Computed values

[HSE06] trigonal CsKPdC2 (P3m1): theoretical minimum direct band gap = 2.507 eV
[LDA] trigonal TlCdSbBr6 (P312): theoretical minimum direct band gap = 2.538 eV
[r2SCAN] rhombohedral AgYSSe (R3m), in the NaYSSe lattice: theoretical minimum direct band gap = 2.725 eV
[SG4] Mg2AgInSe4 (Cm): theoretical minimum direct band gap = 0.192 eV
[sX-LDA] beta-cristobalite SiO2 (I-42d), +1% uniaxial strain along [110]: theoretical minimum direct band gap = 7.347 eV; vs measured: unstrained SiO2 (P42/mnm): optical gap 8.75 eV (single crystal, 290 K, optical absorption threshold)
[HSE06] orthorhombic BaSBr (Immm): theoretical minimum direct band gap = 3.451 eV
[LAK] Ga2AlB2N5 (R3m), at 3 GPa: theoretical minimum direct band gap = 3.952 eV
[HSE12] (0001) trigonal Na3ScBr6 surface (P-31c), 19.4 Å slab: theoretical minimum direct band gap = 4.991 eV
[DSH] hexagonal Na3Sr3AsSb2 (P-62m), under 3 GPa: theoretical minimum direct band gap = 1.994 eV
[r2SCAN] CuHg2AlS4 (I-42m): theoretical minimum direct band gap = 0.566 eV
[PBE0] orthorhombic gallium arsenate (GaAsO4) (C2221): theoretical minimum direct band gap = 6.258 eV
[HSE06] tetragonal Mg2SnS2Te (I4/mmm) (remark: doubtful: the gap is so narrow that the bands may be crossed or inverted): theoretical minimum direct band gap = 0.268 eV
[HSE06] triclinic PbC2N2S2 (P-1): theoretical minimum direct band gap = 3.905 eV
[HSE06] monoclinic ordered ZrTa0.5Nb0.5O4F (P2), biaxially strained by +1.5% in the (001) plane: theoretical minimum direct band gap = 4.912 eV, energy relative to the unstrained structure = 5.712 meV/atom, mean in-plane normal stress in the tension-positive convention = 4.501 GPa
[r2SCAN] hexagonal ordered KSe0.5S0.5 (P63mc), biaxially strained by +1.5% in the (0001) plane: theoretical minimum direct band gap = 1.593 eV
[r2SCAN] rhombohedral ordered Mg0.4Cd0.6S0.6Te0.4 (R3m), under uniaxial strain of +1.6% in the [11-20] direction, other dimensions fixed: theoretical minimum direct band gap = 0.605 eV
[MGGAC] roquesite (copper indium sulfide), biaxially strained by -3% in the (100) plane: theoretical minimum direct band gap = 0.678 eV; vs measured: unstrained CuInS2 (chalcopyrite, I-42d): band gap 1.53 eV (300 K)
[HSE06] orthorhombic MgCd2O3 (Immm): theoretical minimum direct band gap = 2.412 eV
[HSE06] rhombohedral Al7P2AsSb4 (R3m): theoretical minimum direct band gap = 1.006 eV
[GW (G0W0 from r2SCAN)] monoclinic Cd5Hg2STe6 (Cm), biaxially strained by +1.2% in the (001) plane: theoretical minimum direct band gap = 0.951 eV
[optB88-vdW] tetragonal K2ZnSiS4 (I-4): theoretical minimum direct band gap = 3.122 eV
[HSE06] BeO (P42/mnm), +3% biaxial strain in the (100) plane: theoretical minimum direct band gap = 8.723 eV, hole eff. mass (directional harmonic avg.) = 1.345 m_0, median optical transition energy = 16.06 eV, energy relative to the unstrained structure = 16.74 meV/atom, mean in-plane normal stress in the tension-positive convention = 12.50 GPa; vs measured: unstrained BeO (P63mc): band gap 10.6 eV
[HISS] tetragonal ordered BeMg0.5Cd0.5Se2 (I-4): theoretical minimum direct band gap = 3.837 eV, hole eff. mass (directional harmonic avg.) = 0.395 m_0, G_Hill = 32.22 GPa, E_Hill = 83.19 GPa, c11 = 102.6 GPa, c12 = 52.12 GPa
[DSH+SOC] rhombohedral Ba3Sb2O8 (R-3m): theoretical minimum direct band gap = 6.362 eV
[HSE06] BaBe2N2 (I4/mcm): theoretical minimum direct band gap = 2.386 eV
[GLLB-SC] monoclinic BaPd2S4 (P21/m), biaxially strained by +1.6% in the (001) plane: theoretical minimum direct band gap = 1.982 eV
[SCAN] monoclinic CaNb2S6 (C2/m), under uniaxial strain of -3% in the [100] direction, other dimensions fixed: theoretical minimum direct band gap = 1.208 eV
[HSE06] rhombohedral KLi2LaI6 (R3): theoretical minimum direct band gap = 4.498 eV
[HSE06] rhombohedral Sr2LaTaO6 (R-3), in the Ca2LaTaO6 lattice: theoretical minimum direct band gap = 5.708 eV, c11 = 266.3 GPa, c12 = 175.8 GPa, c13 = 111.3 GPa, c33 = 211.6 GPa, c44 = -8.58 GPa
[GW (G0W0 from r2SCAN)] hexagonal Te2Se (P63mc), ε_[1-100] = +3%, uniaxial: theoretical minimum direct band gap = 0.750 eV
[PBE0] triclinic In2AlGa3As6 (P1): theoretical minimum direct band gap = 1.778 eV
[r2SCAN] hexagonal Al3PAs2 (P63mc), ε_[1-100] = -3%, uniaxial: theoretical minimum direct band gap = 2.337 eV